AgSCN (space group C2/c) by hybrid DFT (HSE06) -> calculated E_gap 3.5 eV; vs expt.: AgSCN (C2/c): band gap = 3.4 eV (powder, nanostructure, diffuse reflectance)